First-principles data

Within HSE06, B2 CoGa (sheared by +6.75% between the [001] and [110] axes) is found to have a theoretical band gap E_g of 0.00 eV. Conduction electrons in Al1 Ga1 Mg1 S4 in I-4 was studied in r²SCAN + SOC, where its (PF/τ)_max (300 K, abs(S) ≥ 100 μV/K) equals 2.4 ×10¹⁰ W/(m K² s). Within r²SCAN+U, Ca2 O3 V1 in P-3m1 is found to have an average Ca Bader charge of 1.50 e, an average V Bader charge of 1.48 e and an average O Bader charge of -1.49 e. A (110) thin film of B1 C3 Sc3 (ca. 12 Å thick, in the ordered crystal's own setting, outermost Sc sites occupied by Zr) was studied in r²SCAN, where its vacuum work function equals 3.45 eV. Within HSE06 + SOC, IrSbS4 in C2/m is found to have an intrinsic carrier density at 900 K of 6.1e+15 cm⁻³. Ac1 Ag3 O12 Sc4 in Im-3 was studied in r²SCAN, where its hull distance equals 20 meV/atom, its cohesive energy E_c equals 5.56 eV/atom, its density ρ equals 6.29 g cm⁻³ and its formation enthalpy with spin-orbit coupling equals -2.449 eV/atom. Within PET-OMat-S (machine-learned potential), Be1 Mg3 S2 Te2 in R3m is found to have an enthalpy of formation of -0.98 eV/atom. Within HSE06, grossite CaAl4O7 is found to have a volume per atom of 12.4 Å3/atom. In experiments on it, the volume is 12.42 Å³/atom (295 K, diffraction). Within HSE06, Ga4 Se7 Sn1 in Pc (geometry from r2SCAN plus rVV10 nonlocal correlation) is found to have a theoretical band gap E_g of 2.58 eV. As measured, it has a band gap of 2.55 eV (monoclinic, single crystal). Cl3 Ir1 Te6 in R-3c (calculated at 300 K) was studied in r²SCAN+rVV10, where its median MFP of heat-carrying phonons equals 17 nm, its median velocity of the phonons responsible for heat conduction equals 1.7 km/s and its median τ of heat-carrying phonons equals 8.5 ps. Hf6 Sn2 Zn1 in P-62m was studied in r²SCAN, where its ε_1 at 633 nm equals 2.4 and its imaginary permittivity ε″ at 633 nm equals 24. Cd1 Cl1 F2 K1 in P4/mmm was studied in r²SCAN, where its hull distance equals 77 meV/atom, its cohesive energy E_c equals 3.33 eV/atom and its density ρ equals 3.68 g cm⁻³. Within rev-vdW-DF2, Cl1 S1 Sb1 in P3m1 is found to have a lowest optical-branch frequency at the BZ center (negative for an imaginary mode) of 97.05 1/cm. Within r²SCAN, Y2CuZn3Ga4 in P-4m2 is found to have a D(E_F) of 0.32 per eV per atom. Ge3 Rh4 Sc1 Y2 in P-4m2 was studied in r²SCAN, where its unscreened Drude ħω_p equals 3.41 eV, its minimum Drude plasma frequency over polarization directions equals 3.03 eV, its lowest volume plasmon energy E_p equals 15.04 eV, its fraction of incident sunlight absorbed by an opaque specimen equals 47 %, its light transmittance τ_v of a 10 nm layer equals 26 % and its spectral width of the hyperbolic regime equals 0.00 eV. Within r²SCAN+rVV10, Bi5 Sn2 Sr4 in P2/m is found to have an average Sr Bader charge of 1.38 e, an average Sn Bader charge of -0.84 e and an average Bi Bader charge of -0.77 e. As2 O7 Pd2 in C2/c was studied in r²SCAN, where its 44 component of the elastic stiffness tensor in Voigt notation equals 50.7 GPa, its 55 component of the elastic stiffness tensor in Voigt notation equals 36.5 GPa, its 66 component of the elastic stiffness tensor in Voigt notation equals 38.6 GPa, its 15 component of the elastic stiffness tensor in Voigt notation equals -14.2 GPa, its 25 component of the elastic stiffness tensor in Voigt notation equals 12.8 GPa and its 35 component of the elastic stiffness tensor in Voigt notation equals 13.5 GPa. Cr1 O5 P1 in Cc was studied in r²SCAN+U, where its maximum integrated spin magnetization within an atomic sphere equals 0.83 Bohr magnetons and its energy change from the most favourable altermagnetic order to the most favourable competing order equals -3.9 meV per magnetic atom. Within r²SCAN, Ag1 Zn1 in Cmmm is found to have a theoretical band gap E_g of 0.00 eV. Measurements on Ag1 Zn1 (phase not stated) find a band gap of 0 eV (metallic, no gap). Within r²SCAN, Ga1 Ni5 S1 in P4/mmm is found to have a spectral width of the hyperbolic regime of 0.00 eV and an average imaginary part of the interband relative permittivity (800–2500 nm) of 50. A random alloy of CuAl0.125In0.875Se2 in I-42d was studied in HSE06, where its theoretical band gap E_g equals 0.91 eV. Within r²SCAN+rVV10 with HSE06 band edges, P6322 Ni3N(10-11) on P63mc InN(10-10) (remark: this method failed a lab check: a barrier's change between two metals on one substrate) is found to have an n-type Schottky barrier of -0.509 eV and a p-type Schottky barrier of 1.19 eV. Ag1 F6 In1 K1 in C2 was studied in r²SCAN shifted to the HSE06 gap, where its energy at which direct absorption first reaches 1 per micrometre equals 2.89 eV, its theoretical offset of the absorption onset above the band gap equals 0.05 eV, its energy at which direct absorption first reaches 10 per micrometre equals 4.73 eV, its direct-transition absorption coefficient α(589 nm) equals 0.00 per μm and its ideal PCE at 0.5 μm absorber thickness (direct transitions only) equals 2.3 %. Within r²SCAN, Ir1 Si2 Y2 in P4/mbm is found to have a lightness in the CIE L*a*b* color space of 71, a CIELAB a* of 1, a b* of -4 and a CIE 1976 a,b chroma of 4.